DFT results

tetragonal neodymium nickel phosphide NdNi2P2(100) surface (space group I4/mmm, no. 139), 3.9 Å thick film
functional: PBEsol+DMFT
electronic heat capacity coefficient γ: 6.940 mJ/(mol K²)

CoAlGe (space group P4/nmm), (100) surface, 5.8 Å film
functional: PBEsol+DMFT
electronic heat capacity coefficient γ: 11.424 mJ/(mol K²)

Ni3In (space group P63/mmc), -1.6% uniaxial strain along [1-100]
functional: PBEsol+DMFT
electronic heat capacity coefficient γ: 26.076 mJ/(mol K²)
lab value: Ni3In (P63/mmc): Sommerfeld coefficient = 51.6 mJ/(mol K²) (with the phonons' share taken from Ni₃Sn, at a low temperature, from the heat capacity, on a sintered polycrystal)

monoclinic niobium nickel oxide Nb3NiO8 (space group Cm, no. 8), in the unit cell of V3NiO8
functional: PBEsol+DMFT
electronic heat capacity coefficient γ: 26.12 mJ/(mol K²)

cubic TiRu4Pt intermetallic (space group F-43m, no. 216)
functional: PBEsol+DMFT
electronic heat capacity coefficient γ: 29.418 mJ/(mol K²)

tetragonal zirconium nickel silicide ZrNi2Si2 (space group I4/mmm, no. 139), at 10 GPa
functional: PBEsol+DMFT
electronic heat capacity coefficient γ: 6.110 mJ/(mol K²)

monoclinic hafnium cobalt tin antimonide Hf8Co4Sn3Sb (space group Cm, no. 8)
functional: PBEsol+DMFT
electronic heat capacity coefficient γ: 35.81 mJ/(mol K²)

trigonal S4Te4VW3 (space group P3m1, no. 156)
functional: PBEsol+DMFT
electronic heat capacity coefficient γ: 20.50 mJ/(mol K²)

triclinic ordered Ta0.5Nb0.5Ir2 (space group P1, no. 1)
functional: PBEsol+DMFT
electronic heat capacity coefficient γ: 5.079 mJ/(mol K²)

Co2CuSn4 (space group R-3m), (10-11) surface, 3.5 Å film
functional: PBEsol+DMFT
electronic heat capacity coefficient γ: 17.962 mJ/(mol K²)

Mg2ScCrO6 (space group C2/m), on the lattice of Mg2ScMoO6
functional: PBEsol+DMFT
electronic heat capacity coefficient γ: 38.91 mJ/(mol K²)

HfPdSi (space group Pnma)
functional: PBEsol+DMFT
electronic heat capacity coefficient γ: 0.396 mJ/(mol K²)